First-principles data

Q: What does hybrid DFT (HSE06) give for the (100) surface of KVO3 [Pbcm] (ending in O over O, V and O, from the bulk band edges)?
A: The E_vac − E_VBM is 9.69 eV.

Q: What does ensemble Monte Carlo (on r²SCAN's valleys corrected by HSE06) give for monoclinic InAlSe₃ [#8] (bands: hse06, direction: fastest, kelvin: 300, field: 100, length: 50)?
A: The electron peak velocity v_peak is 1.41 10⁷ cm/s, the electric field to reach 90% of the maximum electron drift velocity is 35 kV/cm, the field strength at which the electron drift velocity vd peaks is 46 kV/cm, the drop in electron drift velocity from its peak to its value at twice the peak field is 29 %, the electron vd (100 kV/cm) is 0.95 10⁷ cm/s and the mean electron energy ⟨E⟩ (F = 100 kV/cm) is 0.448 eV.

Q: What does HISS give for tetragonal HfZr₂Zn₃ [#123]?
A: The lowest q = 0 optical phonon frequency ν_opt (minus sign if imaginary) is 90.40 cm-1.

Task: estimate the DFT (r2SCAN) result for monoclinic La₅Ag₅Zn₂ [#12].
Answer: C_abs/V of a small sphere in water (400–700 nm) 31 μm²/μm³ and C_abs/V of a small sphere in water (700–1350 nm) 4.7 μm²/μm³

Task: estimate the r²SCAN+U result for monoclinic GaCrVO₄Cl [#12].
Answer: magnetic moment 0.00 μB/atom

Task: estimate the DFT (r2SCAN) result for Na2Si3O7 [P21/c].
Answer: average Na Bader charge 0.90 e, average Si Bader charge 3.34 e and average O Bader charge -1.69 e

Task: estimate the DFT (PBEsol) result for a (100) film of Fe₂CoPdNi₂ (ca. 11 Å thick, in the ordered crystal's own setting, outermost Ni sites occupied by Au).
Answer: nearest-neighbor distance averaged over all atoms 2.428 Å, z_max − z_min of the atomic positions 10.53 Å and substituent–host nearest-neighbor distance in the film 2.609 Å

Task: estimate the r²SCAN+U result for Tl2VF4 [I4/mmm].
Answer: modulus of the V atomic spin moment with SO coupling 2.24 μB

Q: What does DFT (r2SCAN) give for SrCuScTe3 [Cmcm]?
A: The shear modulus G is 19 GPa and the elastic modulus (E) is 49 GPa.

Q: What does DFT (r2SCAN) give for Tb2Ti2O5S2 [I4/mmm] (at 600 K)?
A: The size of cubic forces relative to harmonic forces in per cent for classical thermal motion is 22, the percentage of the inverse lifetime of heat-carrying phonons due to four-phonon collisions is 10 and the percentage contribution of tunneling to thermal conductivity is 18.

Task: estimate the r²SCAN+rVV10 result for rhombohedral Cs₃Rb(O₂)₃ [#167].
Answer: mass density 4.45 g cm⁻³, formation energy with respect to competing phases 21 meV per atom, energy of cohesion 3.08 eV/atom and DOS(EF) 0.91 per eV per atom

Task: estimate the r²SCAN+rVV10 result for the hexagonal Zn(0001)/trigonal Si₃N₄(101̄0) interface.
Answer: shortest nearest-neighbor distance across the interface 1.93 Å and interface dipole barrier -0.155 eV

Q: What does r²SCAN with HSE06 band edges give for a La-on-Ag antisite defect in monoclinic La₃AgO₆ [#10] (equilibrated with the crystal's decomposition phases)?
A: The formation energy ΔEf with the Fermi level at the center of the bandgap is 1.07 eV.

Q: What does r²SCAN+SOC give for holes in orthorhombic K₂CuCl₃ (potassium trichlorocuprate(I)) [#62] (remark: The holes are so heavy that they may hop rather than move in bands, which the calculation assumes)?
A: The thermopower at 600 K for a doping level of 1e+18 cm⁻³ is 812 μV K⁻¹, the thermopower at 600 K for a doping level of 1e+19 cm⁻³ is 614 μV K⁻¹, the thermopower at 600 K for a doping level of 1e+20 cm⁻³ is 416 μV K⁻¹ and the thermopower at 600 K for a doping level of 1e+21 cm⁻³ is 219 μV K⁻¹.

Q: What does r²SCAN+rVV10 give for orthorhombic TlPb₂NpCl₈ [#47]?
A: The valence band effective density of states Nv at 300 K is 9.3e+20 cm^-3, the VB1–VB2 splitting in the spin channel of the VBM is 0.05 eV and the absolute energy difference between the majority- and minority-spin VBMs is 1.12 eV.

Task: estimate the optB88-vdW result for orthorhombic perovskite sodium manganese trifluoride.
Answer: V/N 12.7 A^3/atom
In experiments on NaMnF3 (Pnma), the volume is 12.76 Å³/atom (diffraction).

Task: estimate the r²SCAN+rVV10 with HSE06 band edges result for Zr on Sc's site in YScSe3 [C2/m] (site 2a at 0 0 0).
Answer: ZPL position for hole capture by a center of charge 0 1.26 eV, lattice relaxation energy for hole capture by the 0 charge state 0.21 eV, peak photon energy emitted if hole capture by the 0 charge state is radiative 1.05 eV and 300 K emission peak width (FWHM) for capture of a VBM hole by the 0 charge state 0.25 eV

Task: estimate the r²SCAN+rVV10 result for monoclinic GeCl₂·2H₂O [#14].
Answer: nearest-neighbour bond length d(O–H) 0.97 Å, nearest-neighbour bond length d(Ge–O) 2.12 Å and nearest-neighbour bond length d(Ge–Cl) 2.31 Å

Task: estimate the r²SCAN+U result for triclinic Eu₂CuGe₄O₁₂ [#2].
Answer: energy above hull (E_hull) 29 meV per atom and mass density 5.45 g cm⁻³

Task: estimate the r²SCAN+rVV10 shifted to the HSE06 gap result for KPbCl3 [Cmcm].
Answer: refractive index na at 589 nm 1.94, refractive index at 589 nm for light polarized along b 1.93 and c-axis refractive index at 589 nm 1.94

Task: estimate the r²SCAN+rVV10 result for rhombohedral K₄Np₃VS₈ [#166].
Answer: normalized first moment of the occupied V 3d projected density of states about EF -1.16 eV, occupation n_3p per S atom 4.8 and normalized first moment of the occupied S 3p projected density of states about EF -3.18 eV

Task: estimate the r²SCAN with spin-orbit coupling result for orthorhombic Y₂GaAs [#63].
Answer: signed inversion gap at the r2SCAN level (positive if normal, negative if inverted) -2.22 eV

Q: What does hybrid DFT (HSE06) give for Al-site Hf next to an Al vacancy defect in rhombohedral perovskite lanthanum aluminate (remark: the host may rearrange around Hf_Al–v_Al(+1); a level of Hf_Al–v_Al may be missing)?
A: The pair binding energy (Hf(Al)• + Vac(Al)× ⇌ (Hf(Al)-Vac(Al))•, positive means attraction) is -0.06 eV.

Task: estimate the DFT (r2SCAN) result for pekovite (SrSi₂B₂O₈).
Answer: cv at 298 K 0.631 J/g·K

Task: estimate the DFT (r2SCAN) result for trigonal Nb₁₀Ge₆S [#162].
Answer: K0 191 GPa

Task: estimate the HSE06+D3(BJ) result for tetragonal SiGeS₄ [#88].
Answer: computed electronic band gap 2.28 eV

Q: What does DFT-LDA give for trigonal Cu₂ZrP₂ [#164] (ε_[0001] = +1.5%, uniaxial)?
A: The average DOS within approximately ±0.2 eV of the Fermi level is 0.149 states/eV per atom, the E_strain is 2.151 meV per atom and the uniaxial stress σ (positive in tension) is 2.976 GPa.

Task: estimate the DFT (r2SCAN) result for hexagonal AgRhSe₂ [#194].
Answer: K0 81 GPa

Q: What does DFT (r2SCAN) give for monoclinic PuTcF₇ [#4]?
A: The formation energy per atom is -3.22 eV/atom.

Q: What does mBEEF give for Mn2Co2Al7 [C2/m] (+2% biaxial strain in the (001) plane)?
A: The magnetic moment is 0.61 μB/atom.

Task: estimate the r²SCAN+rVV10 with HSE06 band edges result for a film of monoclinic CuAl(001) on rhombohedral LaCuO₂(011̄2) (remark: this method failed a lab check: a barrier's change between two metals on one substrate).
Answer: n-type SBH 0.98 eV and p-type SBH 2.84 eV

Q: What does DFT (r2SCAN) give for Ag-site Au in orthorhombic K₃Ag₂F₇ [#68] (sublattice concentration 1/4)?
A: The energy of substitution is 1.03 eV.